## SrPb4Se5 (space group No. 71)
BEEF-vdW results
ΔE_f: -0.91 eV atom⁻¹

## Hf6PtAl2 (space group No. 189)
r²SCAN results
ΔE_f: -0.52 eV atom⁻¹

## BaLa2Nb2WO12 (space group No. 15)
r²SCAN results
ΔE_f: -3.20 eV atom⁻¹

## FrPH2 (space group No. 59)
r²SCAN+rVV10 results
ΔE_f: -0.34 eV atom⁻¹

## HfZr5GaBi2 (space group Amm2)
LDA results
remark: doubtful: it includes the strain energy of another functional's geometry
ΔE_f: -0.48 eV atom⁻¹

## orthorhombic lithium thiogallate
rVV10 results
ΔE_f: -1.08 eV atom⁻¹

## IrSeBr (space group No. 156)
r²SCAN+rVV10 results
ΔE_f: -0.33 eV atom⁻¹

## strontium carbide (space group No. 2), initial space group P-1, form 2
GGA-PBEsol results
ΔE_f: 0.08 eV atom⁻¹
observed: SrC2 (tetragonal, I4/mmm): formation enthalpy -0.292 eV/atom (298 K)

## ScCo2 (space group Fd-3m), on the r2SCAN structure
RPA results
remark: from ferromagnetic hcp Co
ΔE_f: -0.29 eV atom⁻¹
observed: formation enthalpy -97.49 kJ/mol (powder, direct synthesis calorimetry)

## SrCaN4 (space group No. 5)
r²SCAN+rVV10 results
remark: doubtful: it includes the strain energy of another functional's geometry
ΔE_f: -0.73 eV atom⁻¹

## AlPd6Te (space group No. 123)
r²SCAN+SOC results
ΔE_f: -0.40 eV atom⁻¹

## Cs2LiCl3 (space group C2/c)
r²SCAN+rVV10 results
ΔE_f: -2.26 eV atom⁻¹

## HfZr2TaSe8 (space group No. 10)
rev-vdW-DF2 results
ΔE_f: -1.20 eV atom⁻¹

## CaCdZnS3 (space group No. 8)
MS0 results
ΔE_f: -1.15 eV atom⁻¹

## ZrMnGaC (space group P-6m2)
r²SCAN results
remark: doubtful
ΔE_f: -0.39 eV atom⁻¹

## LaZnAl2Si (space group No. 107)
GGA-PBEsol results
ΔE_f: -0.47 eV atom⁻¹

## MgAg2In (space group No. 225)
r²SCAN results
ΔE_f: -0.16 eV atom⁻¹

## TaVSi2 (space group No. 166)
PET-MAD-S 1.6 (machine-learned potential) results
ΔE_f: -0.05 eV atom⁻¹

## Cu2HgSiO4 (space group No. 31)
GGA-PBEsol results
ΔE_f: -1.19 eV atom⁻¹

## MgCr5Se8 (space group F-43m)
SevenNet-0 (machine-learned potential) results
ΔE_f: -0.64 eV atom⁻¹

## AuAlTe2 (space group No. 9)
r²SCAN+rVV10 results
ΔE_f: -0.30 eV atom⁻¹

## RaFeIO6 (space group No. 149)
r²SCAN results
ΔE_f: -1.45 eV atom⁻¹

## LiZn2AlSe4 (space group I-42m)
r²SCAN results
ΔE_f: -1.05 eV atom⁻¹

## Ga7B3 (space group R-3)
r²SCAN results
ΔE_f: 0.06 eV atom⁻¹